First-principles data

PBEsol gives BiF3 (Cmcm) a static dielectric constant of 56.8.
r2SCANh predicts that Mg2Si2Sb3P (C2) has a static dielectric constant of 11.5.
Experiment gives LaTaO4 (monoclinic P21/c) a static permittivity of 21.2 (ceramic, 300 K, infrared reflectivity fit). r2SCAN predicts that lanthanum tantalate (LaTaO4) (Pna21) has a static dielectric constant of 49.7.
r2SCAN and r2SCAN+rVV10 predicts that Ag2InGaTe2Se2 (C2) has a static dielectric constant of 11.6.
r2SCAN predicts that MgCd4TeS4 (Imm2) (remark: doubtful) has a static dielectric constant of 8.9.
r2SCAN gives Na2Ge2S5 (Cmcm) a static dielectric constant of 9.9.